The (010) surface of M'-LuTaO4 in P2/c (10.8 Å film) was studied in PBEsol, where its surface energy equals 0.7 J/m².

SnSrS$_2$ in R$\bar{3}$m was studied in HSE06, where its calculated least direct gap equals 1.90 eV.

Within r²SCAN+rVV10, BaTeO$_3$ in R3m is found to have a magnetic moment of 0.0 μB per atom.

Mn$_2$CaO$_4$ in Cmcm was studied in r²SCAN+U+rVV10, where its volume equals 11 Å³ per atom. In experiments on Mn2CaO4 (Pbcm), the volume is 10.64 Å³/atom (2 K, diffraction).

Within PBEsol, ZrTi$_2$C$_3$ in I4/mmm (on the lattice of Ti2VC3) is found to have a mean distance to the nearest neighbour of 2.049 Å and a mean distance from the Zr site to its 6 nearest neighbours of 2.137 Å.

Within PBEsol+DMFT at 600 K with U = 5.8 eV, paramagnetic, MoMnCl$_6$ in R$\bar{3}$ (u: 5.8, double counting: following, kelvin: 600) is found to have a paramagnet's gap by DMFT of 0.0 eV, a paramagnet's largest lasting local moment along one axis by DMFT of 4.8 μB and a largest instantaneous local moment along one axis by DMFT of 4.84 μB.

P$_2$Br$_3$Cl$_4$ in P$\bar{1}$ was studied in r²SCAN+D4, where its density equals 2.58 g/cm³ and its energy above competing phases equals 42 meV/atom.

Within r2SCAN, Tc$_2$Y$_2$O$_7$ in Fd$\bar{3}$m is found to have a density of 6.04 g/cm³ and a cohesive energy of 6.44 eV/atom.

Within r2SCAN, BaSrS2 in R-3m is found to have a calculated band gap of 2.7 eV.

Within r²SCAN+U, FeTlRb$_2$F$_6$ in Fm$\bar{3}$m is found to have a formation energy of -2.7 eV per atom.

Within PBEsol+DMFT at 600 K, paramagnetic, AgMoO2F4 in P-1 (double counting: following, kelvin: 600) is found to have a paramagnet's gap by DMFT of 2.2 eV, a paramagnet's largest lasting local moment along one axis by DMFT of 0.8 μB and a largest instantaneous local moment along one axis by DMFT of 0.92 μB.

Within r²SCAN+rVV10, K$_2$N$_3$Cl in R$\bar{3}$m is found to have a formation energy of -0.9 eV per atom.

TmLiS$_2$ in R$\bar{3}$m (face: (0 0 1)) was studied in r2SCAN, where its mean surface energy of the equilibrium shape equals 0.52 J/m², its share of the equilibrium shape on its main form of face equals 63 %, its flatness of the equilibrium shape equals 1.63, its elongation of the equilibrium shape equals 1, its sphericity of the equilibrium shape equals 0.83 and its formation energy of a 5 nm particle equals -2.049 eV per atom.

GaAgRb$_2$Br$_6$ in I4/m was studied in r²SCAN+rVV10, where its magnetic moment equals 0.0 μB per atom.

Within r²SCAN+rVV10, YKO$_2$ in R$\bar{3}$m is found to have a density of 4.20 g/cm³ and a cohesive energy of 5.81 eV/atom.

Within HSE06, NaBeP in P4/nmm is found to have a formation energy of -0.5 eV per atom.

Within r²SCAN+rVV10, TiOF$_2$ in P4/mbm is found to have a magnetic moment of 0.0 μB per atom.

FeIr4Al3 in Im-3m was studied in r2SCAN, where its density equals 13.97 g/cm³, its energy above competing phases equals -7 meV/atom, its cohesive energy equals 6.33 eV/atom and its states at Fermi level equals 0.35 per eV per atom.

Within DD-r²SCANH with spin-orbit coupling, CaBa$_2$F$_6$ in P$\bar{6}$2m is found to have an excess of the least direct gap over the band gap by DD-r2SCANH of 0.00 eV.

Within PBEsol, AgAl$_3$ in P4/mmm is found to have a bulk modulus of 93 GPa.

Within r²SCAN+rVV10, Fe$_2$Na$_2$OS$_2$ in I4/mmm is found to have a density of 3.55 g/cm³, an energy above competing phases of 73 meV/atom and a cohesive energy of 4.12 eV/atom.

TaNSe in Pmmn was studied in r2SCAN, where its density equals 7.81 g/cm³, its energy above competing phases equals -13 meV/atom and its cohesive energy equals 6.15 eV/atom.

The (010) surface of ZrNiH in Cmcm (no spin) was studied in r²SCAN+rVV10, where its work function equals 3.7 eV.

CsGeIBr$_2$ in Cmcm was studied in r²SCAN+rVV10, where its formation energy equals -1.1 eV per atom.

BeHg$_2$BiF$_7$ in P1 was studied in r2SCAN, where its formation energy equals -2.4 eV per atom.

Within r2SCAN, MoW$_2$TaB$_4$ in Pmm2 is found to have a formation energy of -0.5 eV per atom.

Within PBEsol, Zn$_2$Ta in Fd$\bar{3}$m is found to have a calculated band gap of 0.0 eV.

Ir$_7$Hf$_4$Si$_6$ in Im$\bar{3}$m was studied in r2SCAN, where its magnetic moment equals 0.0 μB per atom.

quartz-type BPO$_4$ in P3$_1$21 was studied in G0W0 with the Bethe-Salpeter equation (from r²SCAN), where its energy of the lowest direct exciton by G0W0 and the Bethe-Salpeter equation equals 10.12 eV and its calculated binding energy of the exciton that the optical gap counts equals 1.06 eV.

Bi$_2$TeI in R$\bar{3}$m was studied in r²SCAN+rVV10, where its magnetic moment equals 0.0 μB per atom.

Within PBE, TiSnSe4O12 in P-1 (remark: doubtful: it includes the strain energy of another functional's geometry) is found to have an energy of mixing from SnSe2O6 and TiSe2O6 in the P21/c structure of 0.305 meV/atom.

MnMg$_4$O$_5$ in C2/m (double counting: following, kelvin: 600) was studied in PBEsol+DMFT at 600 K, where its magnetic ions' share of the states at the poorer edge of the gap by DMFT, taken as 0 if there is no gap or a wide band sets it equals 0.0 % and its mean lasting moment of the Mn atoms by DMFT equals 4.8 μB.